## rhombohedral Cs₂BaW₂O₈ [R3̄m, No. 166]
DFT (r2SCAN) results
V/N: 20 Å³/atom

## rhombohedral Rb₂Au₃GeAs [R3m, No. 160]
r2SCAN+rVV10 results
V/N: 29 Å³/atom

## Sc6Ni16P7 [Fm-3m]
DFT (r2SCAN) results
V/N: 12 Å³/atom

## tetragonal CsHgPO₄ [I4̄, No. 82]
DFT (PBE) results
V/N: 20 Å³/atom

## rock-salt SnSb [Fm-3m]
DFT (PBEsol) results
V/N: 28 Å³/atom
measured: volume = 28.79 Å³/atom (diffraction)

## trigonal HgSiN₂ [P3m1, No. 156], external pressure of 5 GPa
PET-MAD-S 1.6 (machine-learned potential) results
V/N: 12 Å³/atom

## tetragonal ThGeSb [P4/nmm, No. 129]
DFT (r2SCAN) results
V/N: 27 Å³/atom

## Tl2Se [I422]
r2SCAN+rVV10 results
V/N: 30 Å³/atom

## BP [P-6m2]
rev-vdW-DF2 results
V/N: 16 Å³/atom
measured: BP (F-43m): volume = 11.68 Å³/atom (diffraction)

## rhombohedral K₂LaAu₂Se₂ [R3̄m, No. 166]
DFT (r2SCAN) results
V/N: 31 Å³/atom

## NaTl-type LiAl, under uniaxial strain of -3% in the [111] direction
PW91 results
V/N: 16 Å³/atom

## cubic PaO [Fm3̄m, No. 225]
DFT (r2SCAN) results
V/N: 15 Å³/atom
measured: volume = 14.91 Å³/atom (diffraction)

## tetragonal B₂C [P4/mbm, No. 127]
hybrid DFT (HSE06) results
V/N: 10 Å³/atom

## orthorhombic NiMnO₃ [Cmmm, No. 65]
r2SCAN+U results
V/N: 10 Å³/atom

## rhombohedral ordered Sn₀.₇₅Si₀.₂₅O₂ [R3̄, No. 148], ε_biax = +2.4% in the (0001) plane
DFT (PBEsol) results
V/N: 10 Å³/atom

## Tl2SnS2 [Fddd]
DFT (r2SCAN) results
V/N: 30 Å³/atom